Calculated properties

Within r2SCAN, orthorhombic RbHg2GaTe4 (rubidium mercury gallium telluride) in I222 is found to have a B_0 of 15 GPa.
tetragonal Ta2TiO6 (tantalum titanium oxide) in P4_2/mnm was studied in MACE-MPA-0 (machine-learned potential), where its B_0 equals 199 GPa.
cubic Cs2NaAlF6 (cesium sodium aluminum fluoride) in Fm-3m was studied in r2SCAN, where its B_0 equals 44 GPa.
Within PET-MAD-S 1.6 (machine-learned potential), tetragonal BaLiPt intermetallic in P4/nmm is found to have a B_0 of 37 GPa.
YCuSe2 in Pnma was studied in r2SCAN, where its B_0 equals 62 GPa.
monoclinic SrZn11Al intermetallic in C2/m was studied in r2SCAN, where its B_0 equals 76 GPa.
NaYS2 in R-3m was studied in r2SCAN, where its B_0 equals 49 GPa.
Within BEEF-vdW, Lu2ScInN in P4/mmm (on the lattice of Y2ScInN) is found to have a B_0 of 75 GPa.
Within r2SCAN, hexagonal TlLaO3 (thallium lanthanum oxide) in P6_3cm is found to have a B_0 of 124 GPa.
Within r²SCAN+rVV10, monoclinic C3H10BF4N in P2_1/m is found to have a B_0 of 17 GPa.
NiPd4Cu4 in I4/mmm was studied in r2SCAN, where its B_0 equals 173 GPa.
rhombohedral Ba3La4O9 (barium lanthanum oxide) in R-3 was studied in PBEsol, where its B_0 equals 96 GPa.
tetragonal Y5SbTe4 in I4/mmm was studied in r²SCAN+rVV10, where its B_0 equals 65 GPa.
Within r2SCAN, orthorhombic MgInI3 (magnesium indium iodide) in Pnma is found to have a B_0 of 12 GPa.
monoclinic LiHoMgWN4 in Pc was studied in PBEsol, where its B_0 equals 105 GPa.
Within r2SCAN, Ca2RuIrO6 in C2/m is found to have a B_0 of 177 GPa.
rhombohedral As2Po2Te in R-3m was studied in r²SCAN+rVV10, where its B_0 equals 39 GPa.
Within r²SCAN+rVV10, β-FeB in Pnma is found to have a B_0 of 242 GPa. In the lab, it shows a bulk modulus of 248 GPa (powder, X-ray diffraction in a diamond anvil cell to 24 GPa).
HfTaGa in Ima2 was studied in r2SCAN, where its B_0 equals 163 GPa.
monoclinic ZrTiTe4 (zirconium titanium telluride) in C2/m was studied in r²SCAN+rVV10, where its B_0 equals 29 GPa.
Within r2SCAN, hexagonal YAlO3 is found to have a B_0 of 188 GPa. Experiment gives YAlO3 (Pnma) a bulk modulus of 204 GPa (room-temperature measured value quoted from Poirier).
trigonal MgCd5Se2Te4 in P3m1 was studied in PET-OMat-S (machine-learned potential), where its B_0 equals 37 GPa.
monoclinic SrCaNCl in P2_1/m was studied in r²SCAN+rVV10, where its B_0 equals 60 GPa.
Within r2SCAN, orthorhombic Tl2Cu2SnS4 (thallium copper tin sulfide) in Ibam is found to have a B_0 of 38 GPa.
CaLaRu2Ge2 in P4mm was studied in r2SCAN, where its B_0 equals 75 GPa.
Within r2SCAN, LaPtP in P63/mmc is found to have a B_0 of 122 GPa.
Within r2SCAN, orthorhombic Zr3GeN in Cmcm is found to have a B_0 of 166 GPa.
Within r2SCAN, LaCo2Ga9 in P6/mmm is found to have a B_0 of 97 GPa.
Within r²SCAN+U, hexagonal CaTiO2 (calcium titanium oxide) in P6_3/mmc is found to have a B_0 of 172 GPa.
monoclinic MoPdS4 (molybdenum palladium sulfide) in P2_1/c was studied in PBEsol, where its B_0 equals 136 GPa.
Within PET-OMat-S (machine-learned potential), tetragonal HfTaMg2 intermetallic in P4/mmm is found to have a B_0 of 82 GPa.
Within r2SCAN, cubic MgCo2 intermetallic in Fd-3m is found to have a B_0 of 128 GPa.